When MgCuZn4 (Pmma) is calculated with r2SCAN meta-GGA, the formation enthalpy is -0.07 eV/atom.
We ran r2SCAN meta-GGA on Fe4Ni3 (P-1) and found that its shear modulus of elasticity is 62 GPa.
We ran r2SCAN+rVV10 on BaPtSb (P-6m2) and found that its single-crystal elastic constant C11 is 128 GPa, its single-crystal elastic constant C12 is 86.2 GPa, its single-crystal elastic constant C13 is 37.0 GPa, its single-crystal elastic constant C33 is 75.6 GPa and its single-crystal elastic constant C44 is 26.5 GPa.
When Ca3MoO6 (C2/m) is calculated with HSE06 hybrid DFT, the calculated direct gap E_g^dir is 3.74 eV and the calculated fundamental gap including spin–orbit effects is 3.73 eV.
When SrGeNb2O8 (C2/m) is calculated with r2SCAN meta-GGA, the lowest optical-branch frequency at the BZ center (negative for an imaginary mode) is 61.18 1/cm.
We ran PBEsol with spin–orbit coupling on YHf2N3 (P-3m1) and found that its resistivity ρ_a at T = 300 K is 13 uOhm cm and its resistivity ρ_c at T = 300 K is 13 uOhm cm.
When ordered Cd0.6Zn0.4S0.2Te0.8 (Cm) (-3.6% biaxial strain in the (010) plane) is calculated with r2SCAN meta-GGA, the lowest optical-branch frequency at the BZ center (negative for an imaginary mode) is 30.04 1/cm.
We ran G₀W₀@r2SCAN on Sc2Zr3O9 (C2/m) and found that its calculated E_g^QP (G₀W₀) is 4.07 eV.
We ran r2SCAN meta-GGA on Fe4Ru8GaSi3 (R-3m) and found that its principal component of the electric field gradient at the gallium site is 1.03 ×10²¹ V/m², its quadrupole asymmetry parameter for gallium is 0.00, its absolute value of eQV_zz/h at the gallium nucleus is 4.27 MHz and its maximum gallium nuclear quadrupole resonance (NQR) frequency is 2.13 MHz.
When EuTiSbO6 (P312) is calculated with r2SCAN meta-GGA, the average electron effective mass is 10.00 m_e.
Measurements on NiAsS (P213) find a volume of 15.28 Å³/atom (diffraction). When NiAsS (Pmn21) is calculated with DFT-LDA, the V/N is 14.9 Å^3/atom.
We ran r2SCAN meta-GGA on Ca3PdSi3 (C2/m) and found that its worst-axis ρ_0λ is 61.6 ×10⁻¹⁶ Ω m².
When Al2Ga2Se3S2 (Cm) is calculated with MACE-MPA-0 (machine-learned potential), the V/N is 21.4 Å^3/atom.
When SrMgAl4 (P6/mmm) is calculated with r2SCAN meta-GGA, the Sr-4d N(E_F) per eV per Sr atom is 0.63 and the Al-3p N(E_F) per eV per Al atom is 0.41.
We ran HSE06 hybrid DFT on Ir2CuAl4 (R-3m) (+0.75% shear strain between [1-100] and [11-20]) and found that its density of states N(E) averaged over approximately E_F ± 0.2 eV is 0.175 states/eV per atom, its strain energy E_s is 0.237 meV/atom and its shearing stress (τ) is 0.679 GPa.
When TiIrAl (P63/mmc) is calculated with r2SCAN meta-GGA, the formation enthalpy is -0.86 eV/atom.
When CuCo3S8 (R-3) is calculated with r2SCAN meta-GGA, the formation enthalpy is -0.38 eV/atom.
When Li3GaAs2 (Ibam) is calculated with r2SCAN meta-GGA, the average electron effective mass is 0.34 m_e.
We ran DFT-LDA on L12 TaRh3 (Pm-3m) (-3.6% uniaxial strain along [110], other dimensions held) and found that its lowest optical-branch frequency at the BZ center (negative for an imaginary mode) is 136.8 1/cm.
When Y2Co(SO4)2(TeO3)2 (P-1) is calculated with HSE06 hybrid DFT, the calculated direct gap E_g^dir is 4.80 eV and the calculated fundamental gap including spin–orbit effects is 4.73 eV.
We ran r2SCAN meta-GGA on Cr2Rh3 (I4/mmm) and found that its reflection dip wavelength λ_dip is 460 nm and its dip reflectivity R_dip is 61 %.
We ran HSE06 hybrid DFT on Ba2Cu2Cd2O5 (C2/m) and found that its formation enthalpy is -1.40 eV/atom.
When RuPt3 (Pm-3m) is calculated with PET-OMat-S (machine-learned potential) (remark: without LO-TO splitting), the highest phonon wavenumber at q = 0 (without LO–TO splitting) is 181 1/cm.
When CsSrNpCl6 (P-31c) is calculated with r2SCAN+U, the net magnetization is 0.13 T.